Calculated properties

r²SCAN with spin–orbit coupling gives electrons in AgAsS2 in R-3 a (PF/τ)_max (300 K) of 17 ×10¹⁰ W/(m K² s), a (PF/τ)_max (600 K) of 21 ×10¹⁰ W/(m K² s) and a (PF/τ)_max (900 K) of 20 ×10¹⁰ W/(m K² s).

DFT-PBEsol gives Ge3C in R3m ([11-20] axis strained uniaxially by -1.5%) a mean Fermi velocity ⟨vF⟩ of 4.285 10⁵ m/s, a ħω_p (directional average) of 2.796 eV, a bulk resistivity × MFP, directional mean of 36.29 10⁻¹⁶ Ω m², an elastic strain energy of 1.350 meV/atom and a uniaxial stress (tension positive) of -1.683 GPa.

rVV10 gives CO2 (carbon dioxide) in P42/mnm (at 2 gigapascals) a V/N of 12.1 Å³ per atom. When CO2 (Pa-3) at ambient pressure is measured, the volume is 14.82 Å³/atom (150 K, diffraction).

r²SCAN with spin–orbit coupling predicts that holes in IO2F in P212121 has a Seebeck coefficient at 300 K and a carrier concentration of 1e+18 cm⁻³ of 644 μV K⁻¹, a Seebeck coefficient at 300 K and a carrier concentration of 1e+19 cm⁻³ of 447 μV K⁻¹, a Seebeck coefficient at 300 K and a carrier concentration of 1e+20 cm⁻³ of 257 μV K⁻¹ and a Seebeck coefficient at 300 K and a carrier concentration of 1e+21 cm⁻³ of 99 μV K⁻¹.

DFT-r2SCAN predicts that Sc2NiPt3Ga2 in P3m1 has an interband part of Im ε(ω) at a photon energy of 0.5 eV of 80, an interband part of Im ε(ω) at a photon energy of 0.75 eV of 45, an interband part of Im ε(ω) at a photon energy of 1 eV of 25, an interband part of Im ε(ω) at a photon energy of 1.25 eV of 19, an interband part of Im ε(ω) at a photon energy of 1.5 eV of 19 and an interband part of Im ε(ω) at a photon energy of 2 eV of 15.

r²SCANh gives ScSbS3 in Pnma a theoretical minimum vertical gap between the valence and conduction bands of 2.23 eV, a theoretical E_gap with SO coupling of 1.95 eV, a mass density of 3.94 g/cm³ and a ΔE vs. competing phases of 48 meV/atom.

r²SCAN+rVV10 gives Na2AgInI6 in R3 an E_hull of 33 meV/atom, a cohesive energy of 2.54 eV/atom, a mass density of 4.71 g/cm³ and a formation energy per atom including spin-orbit coupling of -0.844 eV/atom.

DFT-r2SCAN gives BaY2PtO5 in P4/mbm (at T = 300 K) a third- to second-order force ratio F3/F2 in percent at classical thermal displacements of 15, a Γ_4ph as a percentage of Γ_total for heat-carrying phonons of 10 and a tunnelling contribution as a percentage of thermal conductivity of 16.

r²SCAN+rVV10 predicts that La4BiSb2Te in P2/m has a total DOS at the Fermi energy calculated with SOC of 0.30 per eV per atom.

DFT-HSE06 predicts that Sr3MoN4 in C2/c has a theoretical VBM–CBM gap of 3.01 eV.

DFT-r2SCAN gives SrAl3Si in I4mm a mass density of 3.09 g/cm³, a ΔE vs. competing phases of 51 meV/atom, a cohesive energy of 3.71 eV/atom and a Fermi-level density of states of 0.32 per eV per atom.

DFT-r2SCAN predicts that Y2CuAu3Ge4 in P-4m2 has a free-carrier plasma frequency of 3.67 eV, an rms band velocity at the Fermi level of 5.67 ×10⁵ m/s, a product of electrical resistivity ρ and carrier mean free path λ of 22.3 ×10⁻¹⁶ Ω m², a minimum plasma frequency of 2.14 eV, a largest principal value of ωp of 4.23 eV and a resistivity × MFP along the best axis of 17.0 ×10⁻¹⁶ Ω m².

DFT-r2SCAN gives Sc2Rh5CuSi2 in P4/mbm a volume-specific absorption cross-section σ_abs/V of a small sphere in H₂O (400–700 nm) of 16 μm²/μm³ and a volume-specific absorption cross-section σ_abs/V of a small sphere in H₂O (700–1350 nm) of 4.0 μm²/μm³.

DFT-r2SCAN gives NbNi9Sn2 in P4/mmm a Nb–Ni nearest-neighbor distance of 2.54 Å, a dNN(Ni–Ni) of 2.54 Å and a Ni–Sn nearest-neighbor distance of 2.60 Å.

r²SCAN+rVV10 predicts that the (110) surface of (HI)(I2) in P21/c has a γ_surf of 0.15 J/m².

DFT-HSE06 gives a potassium–gallium defect pair (K(Sn)–Ga(Sn)) in alpha-stannous oxide in P4/nmm a metastable (0/-1) thermodynamic transition level above the valence band edge of 0.60 eV, a metastable (0/-1) thermodynamic transition level below the conduction band edge of 0.02 eV, a metastable (-1/-2) thermodynamic transition level above the valence band edge of 0.33 eV and a metastable (-1/-2) thermodynamic transition level below the conduction band edge of 0.28 eV.